According to PBEsol+DMFT, AgNiRu$_{2}$Co$_{2}$ (#38) has a maximum dynamically screened moment of a d shell in the paramagnetic state of 0.896 Bohr magnetons, a largest unscreened (instantaneous) d-shell local moment of 1.666 Bohr magnetons and a m*/m$_{band}$ of 1.932.
At the r2SCAN+rVV10 level, NpP$_{2}$S$_{6}$ (#84) shows a splitting between the top valence band and the next same-spin band of 0.08 eV.
At the r²SCAN level, In$_{3}$PtLa$_{2}$ (#194) shows a calculated band gap of 0.00 eV.
According to LDA (VWN), AlRuBi$_{2}$O$_{6}$ (#148) (biaxially strained by +1.5% in the (0001) plane) has a net magnetic moment μ of 0.10 Bohr magnetons per atom.
At the PET-OMAD-S (machine-learned potential) level, Ca$_{3}$Ba$_{3}$S$_{5}$ (#8) (1/1 SL) shows an atomic volume of 28.9 A^3/atom.
According to r2SCANh, PbSb2O6-type manganese antimonate has a calculated band gap of 2.64 eV. When MnSb2O6 (P321) is measured, the band gap is 1.78 eV (nanostructure, photoacoustic spectroscopy).
At the r²SCAN level, ZnPdRhSr$_{2}$ (#44) (remark: metallic, and in good metals electrons carry most of the heat) shows a B/G of 2.22, a speed of sound (longitudinal) of 3.85 km/s, a transverse wave speed c$_{T}$ of 2.04 km/s, a v$_{m}$ of 2.28 km/s, a Debye temp. of 238 K and a κ$_{ph}$,min of 0.54 W/m·K.
According to optB88-vdW+U, Pb3O4 (Pbam) has a calculated largest gap near E$_{F}$ of 1.213 eV and a calculated HOMO-LUMO energy gap ΔE$_{HL}$ of 1.213 eV. Experimentally, Pb3O4 (P42/mbc) has a band gap of 2.1 eV (powder, optical).
According to r2SCAN+rVV10 with HSE06 band edges, K$_{2}$Te (111) [Fm$\bar{3}$m] on Ta$_{3}$N$_{5}$ (110) [Cmcm] has a valence-band offset (film minus the substrate) of 0.427 eV and a conduction-band offset (film minus the substrate) of 0.973 eV.
At the r²SCAN level, TaHfLaO$_{6}$ (#19) shows a volumetric mass density of 8.19 g/cm³ and an E$_{coh}$ per atom of 7.53 eV/atom.
According to r2SCAN+rVV10, the (100) surface of K$_{2}$CaZr(C$_{2}$O$_{4}$)$_{4}$·8H$_{2}$O (#82) (outermost layer O, subsurface O (out of 3 O), C, a half-occupied layer of H, C, 2 O (out of 3 O), O, 2 H, 2 O and O) has a calculated surface band gap of 2.63 eV.
According to r2SCAN+rVV10, BiAgCsBr$_{6}$ (#5) has a net magnetic moment μ of 0.00 Bohr magnetons per atom.
At the r²SCAN level, In$_{2}$Au$_{8}$Mg (#12) shows a real part of the relative permittivity at 633 nm of -20 and a dielectric loss factor ε″ at 633 nm wavelength of 15.
At the r²SCAN level, AuLaSrSTe$_{2}$ (#63) (remark: doubtful) shows an electron effective mass of 0.43 m0.
According to HSE, In$_{2}$ScFeO$_{6}$ (#146) has a largest magnitude of the magnetisation integrated over one Fe-centred atomic sphere of 4.04 Bohr magnetons and a largest magnitude of the magnetisation integrated over one O-centred atomic sphere of 0.11 Bohr magnetons.
At the r2SCAN+D3(BJ)-ATM+SOC level, a W-for-Ta substitution (W$_\text{Ta}$) in Ta$_{2}$Zr$_{3}$C$_{5}$ (#12) (1 of 6 replaced) shows a density of electronic states g(E) within roughly 0.4 eV on either side of the Fermi level of 0.265 states/eV per atom.
At the GGA-PBEsol level, CdK$_{2}$H$_{4}$ (#139) shows a heat of formation of -0.13 eV/atom.
At the r2SCAN+rVV10 level, TlCsGeO$_{2}$Se (#2) shows a n(Ge 4s) per atom summed over filled states of 0.7, an occupied Ge 4s band center relative to the valence band maximum of -8.05 eV, a n(Ge 4p) per atom summed over filled states of 1.1, an occupied Ge 4p band center relative to the valence band maximum of -4.53 eV, a n(O 2p) per atom summed over filled states of 5.0 and an occupied O 2p band center relative to the valence band maximum of -3.32 eV.
According to r²SCAN, TlLa$_{3}$ (#221) has an imaginary part of the interband dielectric function at 0.5 eV of 62, an imaginary part of the interband dielectric function at 0.75 eV of 50, an imaginary part of the interband dielectric function at 1 eV of 44, an imaginary part of the interband dielectric function at 1.25 eV of 41, an imaginary part of the interband dielectric function at 1.5 eV of 34 and an imaginary part of the interband dielectric function at 2 eV of 23.
According to r2SCAN with HSE06 band edges, a Tb-for-Pr substitution (Tb$_\text{Pr}$) in Sc$_{2}$Pr$_{2}$BaO$_{7}$ (#136) (at the chemical potential limit most favorable to the defect) (remark: further charges may be stable) has a formation energy (E$_{F}$ = E$_{g}$/2) of 0.12 eV.
At the GGA-PBEsol level, delafossite copper scandium oxide (#166) shows a lattice thermal conductivity (κ$_{xx}$ + κ$_{yy}$ + κ$_{zz}$)/3 at 300 K of 15.59 W/m·K, a basal-plane (⊥ c) lattice thermal conductivity at T = 300 K of 14.77 W/m·K, a c-axis lattice thermal conductivity at 300 K of 17.22 W/m·K and a mean phonon thermal conductivity κ$_{ph}$ at 300 K, excluding phonon-isotope scattering of 15.78 W/m·K.
At the r²SCAN level, Ga$_{2}$Pd$_{2}$Mg$_{2}$Ba (#166) shows a Ba 5d projected DOS at the Fermi level (states/eV per Ba atom) of 0.75, a Pd 4d projected DOS at the Fermi level (states/eV per Pd atom) of 0.29, a Ga 4s projected DOS at the Fermi level (states/eV per Ga atom) of 0.046 and a Ga 4p projected DOS at the Fermi level (states/eV per Ga atom) of 0.94.
At the TM level, ScTiPbN (P-3m1) (P-3m1 order with 0% unlike pairs) shows a density of electronic states g(E) within roughly 0.4 eV on either side of the Fermi level of 0.489 states/eV per atom.
At the r2SCAN+rVV10 level, Sb$_{2}$TeSe$_{2}$ (#160) shows a frequency of the highest phonon mode of 195 cm⁻¹, a centroid of the phonon DOS of 101 cm⁻¹, a first-moment Debye temperature of 195 K, a widest phononic band gap of 0 cm⁻¹, a vibrational energy at 0 K of 18.9 meV/atom and a constant-volume specific heat capacity at 298 K of 0.230 kJ/(kg K).
According to r²SCAN, In$_{2}$CoSc$_{3}$ (#123) (biaxially strained by -1.2% in the (110) plane) has an atomic volume of 19.8 A^3/atom.
At the r²SCAN level, Sc$_{4}$SiN$_{3}$ (#194) shows an elastic tensor component C$_{11}$ of 330 GPa, an elastic tensor component C$_{12}$ of 82.3 GPa, an elastic tensor component C$_{13}$ of 80.4 GPa, an elastic tensor component C$_{33}$ of 337 GPa and an elastic tensor component C$_{44}$ of 125 GPa.
At the HSE level, the (001) surface of double perovskite WMnCa$_{2}$O$_{6}$ (outermost layer O, subsurface 2 Ca, from the bulk band edges) shows a surface electron affinity (EA) of 1.13 eV.
At the r²SCAN level, PdCsP$_{4}$O$_{12}$ (#4) shows a heat of formation of -2.06 eV/atom.
According to r2SCAN+rVV10, Au$_{2}$Ba$_{5}$N$_{2}$ (#12) has an unscreened Drude plasma energy of 1.72 eV, a minimum unscreened ħω_p over polarizations of 1.55 eV, a first (lowest) plasmon energy of 8.35 eV, a solar absorptance of an opaque sample of 65 %, a visible transmittance T$_{vis}$ at a film thickness of 10 nm of 51 % and a width of the photon-energy range with hyperbolic dispersion of 0.00 eV.
According to r2SCAN+U, K$_{2}$Fe$_{2}$O$_{9}$As$_{2}$ (#62) has a formation energy relative to the convex hull of 0.0 meV/atom and a volumetric mass density of 3.64 g/cm³.
At the r²SCAN level, ordered Hf$_{0.375}$Zr$_{0.625}$N (#166) shows a plasma energy of 7.39 eV, a v$_{F}$,rms of 8.87 ×10⁵ m/s, a ρλ of 8.32 ×10⁻¹⁶ Ω m², a ħω_p,min of 7.03 eV, a maximum plasma energy ħω_p of 7.57 eV and a ρλ along the most favorable axis of 8.03 ×10⁻¹⁶ Ω m².
According to r2SCAN+rVV10, 2H-niobium ditelluride has a first-neighbor distance r(Nb–Te) of 2.81 Å.